At the r²SCAN+rVV10 level, CsMgAs (P4/nmm) shows an electron DOS effective mass of 0.52 m_e, an effective density of states at the conduction band edge at 300 K of 9.3e+18 cm⁻³, a spacing of the two lowest CBs of 0.48 eV, a hole eff. mass of 0.86 m_e, a mdh* of 2.3 m_e and a Nv at 300 K of 8.7e+19 cm⁻³.
According to r2SCAN, the (011) BaCu2Ge2O7 surface (Pnma) (outermost layer a half layer of O, subsurface a half layer of O and Ge, from the bulk band edges) has a surface electron affinity (EA) of 4.68 eV.
According to DD-PBE0, PSF3 (Pmn21) (at 1 GPa) has a calculated min. direct gap of 8.709 eV.
At the r²SCAN+rVV10 level, CaLaBiTe (R3m) shows a Bi 6p-band center vs. VBM (occupied states) of -1.16 eV, a Te 5s electron count per atom (filled states) of 1.7, a Te 5s-band center vs. VBM (occupied states) of -11.03 eV, a Te 5p electron count per atom (filled states) of 4.9 and a Te 5p-band center vs. VBM (occupied states) of -2.71 eV.
At the r²SCAN+rVV10 level, a-Ti29.1Ba6.4O64.5 (remark: a learned potential made the glass; this method failed its lab check; its conductivities tend to be low) shows an Allen–Feldman thermal conductivity κAF at T = 600 K of 1.10 W/m-K.
According to r²SCAN+rVV10, BaSrCu (Pm) has a D(EF) of 0.59 per eV per atom.
At the r²SCAN+U level, LaTiO3 (P4/mbm) shows a magnetization M of 0.00 μ_B/atom. Experiment gives LaTiO3 (phase not stated) a saturation moment per atom of 0.0014 μB (4.2 K, weak ferromagnet).
According to r2SCAN, PdGaSn (F-43m) has a shear modulus of 24.3 GPa, a Young's modulus E of 67.2 GPa, a Poisson ratio of 0.38, a crystallographic density Dx of 8.19 g/cm3, a bulk modulus under hydrostatic loading of 96.1 GPa and a universal anisotropy index A^U of 0.17.
At the r2SCAN level, Y12Ge5S28 (P1) shows an average electron effective mass of 2.70 m_e.
At the r2SCAN level, LaCuMgS3 (P21/m) (T/K = 300) shows a lattice thermal conductivity along the a axis within a single 100 nm grain of 1.0 W/m-K, a κL along b in a single 100 nm grain of 2.5 W/m-K and a phonon thermal conductivity in the c direction inside one 100 nm grain of 1.4 W/m-K.
According to PBEsol, Sc2SbSe (Pnma) (remark: without LO-TO splitting) has a top zone-centre optical mode of 296 cm⁻¹.
At the r2SCAN level, Ca2YRh4Sb3 (P-4m2) shows an Y 4d electron count per atom (filled states) of 2.2, a barycentre of the filled part of the Y 4d band referenced to the Fermi energy of -2.69 eV, a Rh 4d electron count per atom (filled states) of 8.6, a barycentre of the filled part of the Rh 4d band referenced to the Fermi energy of -2.51 eV, a Sb 5s electron count per atom (filled states) of 1.5 and a barycentre of the filled part of the Sb 5s band referenced to the Fermi energy of -10.28 eV.
At the r2SCAN level, Ca3Ga2Sn4 (C2/m) shows a mean Bader basin volume V_Bader of Ca of 15.8 Å³, a mean Bader basin volume V_Bader of Ga of 22.7 Å³ and a mean Bader basin volume V_Bader of Sn of 37.6 Å³.
At the r²SCAN+rVV10 shifted to the HSE06 gap level, Ag2HgBr3Cl (Cm) shows a calculated absorption edge offset above Eg of 0.66 eV, a direct optical absorption onset E_onset at 10 μm⁻¹ of 3.07 eV, an optical absorption coefficient for vertical transitions at a wavelength of 589 nm of 0.15 per μm and a η_max of an ideal 0.5 μm thick solar cell (direct transitions only) of 10.9 %.
According to r²SCAN+rVV10, C10H10N4O4S2 (P21/c) has an E_form of -0.32 eV atom⁻¹.
According to r²SCAN with spin–orbit coupling, holes in Ca4Ti3O10 (Pbca) (remark: The holes are so heavy that they may hop rather than move in bands, which the calculation assumes) has a Seebeck coefficient at 300 K and a carrier concentration of 1e+18 cm⁻³ of 786 μV/K, a Seebeck coefficient at 300 K and a carrier concentration of 1e+19 cm⁻³ of 588 μV/K, a Seebeck coefficient at 300 K and a carrier concentration of 1e+20 cm⁻³ of 389 μV/K and a Seebeck coefficient at 300 K and a carrier concentration of 1e+21 cm⁻³ of 189 μV/K.
According to r2SCAN, SmBiO3 (C2/m) has a b-axis electron effective mass of 0.45 m_e, an electron effective mass along an axis tilted 14 degrees from [10−1] of 0.48 m_e and an electron effective mass along an axis tilted 26 degrees from [101] of 0.88 m_e.
According to r2SCAN, NaTlTiF6 (P312) has a zz component of the Na electric-field-gradient tensor in its principal axis system of 0.66 ×10²¹ V/m², a sodium electric field gradient (EFG) asymmetry parameter of 0.00, a Na quadrupolar coupling constant CQ (absolute value) of 1.66 MHz, a max. NQR freq. (Na) of 0.832 MHz, a zz component of the Tl electric-field-gradient tensor in its principal axis system of -2.87 ×10²¹ V/m² and a thallium electric field gradient (EFG) asymmetry parameter of 0.00.
At the r²SCAN+rVV10 level, Im-3m Ta(110) on P63mc InN(10-10) shows a shortest distance across the interface of 1.96 Å and an interface dipole (ID) of 0.358 eV.
At the HSE06+D3(BJ) level, 4Hc-tantalum diselenide (+1% biaxial strain parallel to (0001)) shows a DOS within ~0.4 eV of EF of 0.521 states/eV per atom.
At the r²SCAN+rVV10 level, HgZrS2 (C2/m) shows an E_form of -1.30 eV atom⁻¹.
According to r2SCAN, CsPaV2O8 (P-3m1) has a mean Bader basin volume V_Bader of Cs of 37.3 Å³, a mean Bader basin volume V_Bader of Pa of 16.0 Å³, a mean Bader basin volume V_Bader of V of 7.9 Å³ and a mean Bader basin volume V_Bader of O of 19.1 Å³.
At the r2SCAN level, tetragonal Fe2B (I4/mcm) shows an imaginary dielectric function ε2(633 nm) of 22.
According to r2SCAN, Sc2ZrCu3 (P4/mmm) has a mean Bader basin volume V_Bader of Sc of 11.5 Å³, a mean Bader basin volume V_Bader of Zr of 16.1 Å³ and a mean Bader basin volume V_Bader of Cu of 21.1 Å³.
According to PET-OMAD-S+D3(BJ) (machine-learned potential), α-carbon tetrafluoride (C2/c) (under 4 GPa) (remark: without LO-TO splitting) has a top zone-centre optical mode of 1274 cm⁻¹.
According to r2SCAN, Zr7N8 (P-1) has a visible light transmission (VLT) through a 10 nm film of 73 %, a spectral extent of optical hyperbolicity of 0.00 eV and a mean imaginary part of the interband dielectric function from 800 to 2500 nm of 20.
According to r2SCAN, LaY7O12 (C2/c) has a band-gap shift per unit pressure of 26.2 meV/GPa, a calculated volume deformation potential of the band gap aV of -3.81 eV, a calculated V(∂Eg^dir/∂V) of -4.11 eV and a bulk modulus under hydrostatic loading of 146 GPa.
At the HSE06 level, MgHgS2 (R-3m) shows an E_form of -0.86 eV atom⁻¹.
According to r²SCAN+U, GdMnO3 (gadolinium manganite) (Pnma) has a lattice parameter a of 5.855 Å, a b of 7.462 Å and a c-axis length of 5.339 Å. Experiment gives it a = 5.318, b = 5.866, c = 7.431 Å (orthorhombic distorted perovskite (Pbnm), single crystal, Pbnm setting, on the paper's own axes).
At the LDA level, CaZn2Si2 (I4/mmm) shows a DOS within ~0.2 eV of EF of 0.206 states/eV per atom.
At the HSE06 level, a-GeSiTeSe (atomic ratio Ge:Si:Te:Se = 23:13:42.2:21.8) (remark: a learned potential made the glass) shows a calculated E_gap (excl. tail states) of 1.608 eV.
At the HSE06 level, Rb3Cu2NiF9 (P-3m1) shows a calculated band gap of 3.07 eV.